DFT results

formula, symmetry, functional, result, expt.
CsLaFeZr6Cl18, "P-31c, #163", r2SCAN+rVV10, volume per atom 27 Å^3/atom, volume 27.32 Å³/atom (diffraction)
Ba2PN3, Cmce, DFT-r2SCAN, electron DOS mass m_de 1.8 m₀; N_C (300 K) 6.3e+19 per cm³; E_CB2 − E_CB1 0.52 eV; m_h* 1.7 m₀; density-of-states mass m_d* for holes 4.6 m₀; effective density of states in the valence band at room temperature 2.5e+20 per cm³, -